In1 O3 Rh1 [No. 62] / r2SCAN meta-GGA / formation enthalpy: -1.3 eV/atom
Al6 As3 P2 Sb1 [No. 25], neutral P vacancy (V_{P}) (site 2 of 2), 24 atoms per supercell, pure elements as reference / HSE06 hybrid DFT (remark: doubtful: it includes the strain energy of another functional's geometry) / E_form: 4.4 eV
In4 N5 Sc1 [No. 119] / HSE06 hybrid DFT / calculated band-gap energy: 1.1 eV
Ca3Al2Ge2 [Immm], electrons / HSE06+SOC / thermopower S with 1e+18 carriers/cm³ at 600 K: -2 μV/K / thermopower S with 1e+19 carriers/cm³ at 600 K: -2 μV/K / thermopower S with 1e+20 carriers/cm³ at 600 K: -1 μV/K / thermopower S with 1e+21 carriers/cm³ at 600 K: 2 μV/K
C13H14Cl2CoN2 [No. 44] / r2SCAN+rVV10 / Co a-axis RMS displacement at 298 K: 0.166 angstrom / rms vibrational amplitude of Co in the b direction at 298 K: 0.130 angstrom / u_rms,∥c(Co, 298 K): 0.152 angstrom / C a-axis RMS displacement at 298 K: 0.155 angstrom / rms vibrational amplitude of C in the b direction at 298 K: 0.133 angstrom / u_rms,∥c(C, 298 K): 0.160 angstrom
NaLi3Br4 [Pm-3m] / DFT-LDA / volume: 20 Å3/atom
MgZnO2 [R3m], at 4 GPa / r2SCAN+D4 / calculated minimum direct energy gap: 2.321 eV; vs measured: MgZnO2 (alloy, P63mc): band gap = 4.5 eV (film)
rubidium cadmium chloride [No. 62], (100) surface / r2SCAN+rVV10 / valence band maximum below the vacuum level: 7.6 eV
Fe11 La1 V1 [No. 44] / r2SCAN meta-GGA / partial DOS of La 5d states at EF per eV and La atom: 0.37 / partial DOS of La 4f states at EF per eV and La atom: 0.051 / partial DOS of V 3d states at EF per eV and V atom: 0.38 / partial DOS of Fe 3d states at EF per eV and Fe atom: 0.40
Bi2 In1 P2 Tl3 [No. 5] / PET-OMAD-S (machine-learned potential) / lowest zone-center optical phonon frequency (negative if imaginary): 12.49 cm-1
Be1 Li1 Sb1 [No. 186] / r2SCAN+rVV10 / volume: 17 Å3/atom; vs measured: volume = 16.78 Å³/atom (diffraction)
M'-yttrium tantalate, O vacancy (V_{O}), Wyckoff position 4g (0.27, 0.44, 0.99) / DD-RSH-CAM / charge-state transition level (+2/+1) referenced to the VBM: 4.51 eV / charge-state transition level (+2/+1) under the CBM: 2.42 eV / charge-state transition level (+1/0) referenced to the VBM: 4.56 eV / charge-state transition level (+1/0) under the CBM: 2.37 eV / charge-state transition level (0/-1) referenced to the VBM: 5.83 eV / charge-state transition level (0/-1) under the CBM: 1.10 eV
ilmenite-type calcium metaplumbate / r2SCAN meta-GGA / formation enthalpy: -2.0 eV/atom
LiNi2P2 [I4/mmm] / r2SCAN meta-GGA / reflectance at 450 nm: 35 % / reflectance at 550 nm: 39 % / reflectance at 633 nm: 56 % / reflectance at 650 nm: 58 %
BaRh3Pb2 [P6/mmm] / AM05 / formation enthalpy: -0.2 eV/atom
Al1 Au3 Ca2 Ga4 [No. 115], neutral O interstitial (O_{i}), 30 atoms per supercell, pure elements as reference / HSE06 hybrid DFT (remark: doubtful: it includes the strain energy of another functional's geometry) / E_form: -3.0 eV
Al2 B1 O8 V2 [No. 4] / HSE06 hybrid DFT / calculated band-gap energy: 1.7 eV
BeCdSe2 [Pna21], I substituting for Se (site 1 of 2), 1 in 16 / HSE06 hybrid DFT (remark: doubtful: a missing or small moment may come from starting with too little spin, or none) / energy of substitution: 2.6 eV
Al1 F1 O4 Sr3 [No. 140] / r2SCAN meta-GGA / Frohlich mass (hole): 2.3 m_0 / Frohlich mass (electron): 0.42 m_0
lanthanum yttrium oxide [No. 156], biaxial ε∥ = -0.75%, (0001) plane / HSE06+BSE (remark: doubtful) / binding energy of the lowest Q = 0 exciton: 0.655 eV / photon energy of the first optically allowed exciton resonance: 5.303 eV / refractive index n at 589 nm with electron-hole interaction: 2.195
Ir2 Pd1 Zn4 [No. 139] / r2SCAN meta-GGA / elastic modulus c11: 229 GPa / elastic modulus c12: 140 GPa / elastic modulus c13: 139 GPa / elastic modulus c33: 259 GPa / elastic modulus c44: 100 GPa / elastic modulus c66: 107 GPa
Gd1 K1 Mn1 Se3 [No. 63] / r2SCAN+rVV10 / E_above_hull: 23 meV per atom / cohesive energy of the solid: 4.43 eV/atom / mass per unit volume: 4.88 g/cm^3
Ag1 Ba2 O6 U1 [No. 12] / r2SCAN meta-GGA / E_above_hull: 29 meV per atom / cohesive energy of the solid: 5.66 eV/atom / mass per unit volume: 7.34 g/cm^3 / SOC-corrected formation energy: -2.740 eV/atom
Ti2InC MAX phase, p-type transport / HSE06+SOC / thermopower S with 1e+18 carriers/cm³ at 600 K: 12 μV/K / thermopower S with 1e+19 carriers/cm³ at 600 K: 12 μV/K / thermopower S with 1e+20 carriers/cm³ at 600 K: 12 μV/K / thermopower S with 1e+21 carriers/cm³ at 600 K: 12 μV/K
CdSiSb2 [I-42d], Si vacancy / r2SCAN+rVV10 with HSE06 band edges (remark: further charges may be stable) / number of unpaired electrons in the 0 charge state: 0.00 / number of unpaired electrons in the -2 charge state: 0.00 / number of unpaired electrons in the -3 charge state: 1
Ba1 Co1 Ga1 [No. 129] / r2SCAN+rVV10 / optical absorption per unit volume of a small spherical particle in water between 400 and 700 nm: 25 μm²/μm³ / optical absorption per unit volume of a small spherical particle in water between 700 and 1350 nm: 7.3 μm²/μm³
Ba1 S4 Ti1 [No. 15] / r2SCAN meta-GGA / shortest bond length from S to its first coordination sphere: 2.066 angstrom / longest S–neighbour distance in the first coordination sphere: 2.232 angstrom
Gd1 Rb1 Se4 [No. 125] / HSE06 hybrid DFT / calculated smallest direct band-gap energy Eg,dir: 2.16 eV
Eu4Bi3 [I-43d] / r2SCAN+rVV10 / volume: 34 Å3/atom
Li2 Mg1 Si1 [No. 215], Li vacancy (V_{Li}), 1a site, fractional coordinates 0, 0, 0, growth limit where the defect forms most readily / r2SCAN with HSE06 band edges (remark: Its formation energy is below zero at every Fermi level, so either the crystal takes up this defect in bulk, or a competing phase that would limit it isn't listed) / defect formation energy with EF halfway between the VBM and CBM: -0.62 eV
alpha-titanium silicocarbide, (10-11) surface / r2SCAN meta-GGA / γ_surf: 2.3 J m-2
Ag1 F6 Zr1 [No. 2] / r2SCAN and HSE06 / static k value: 9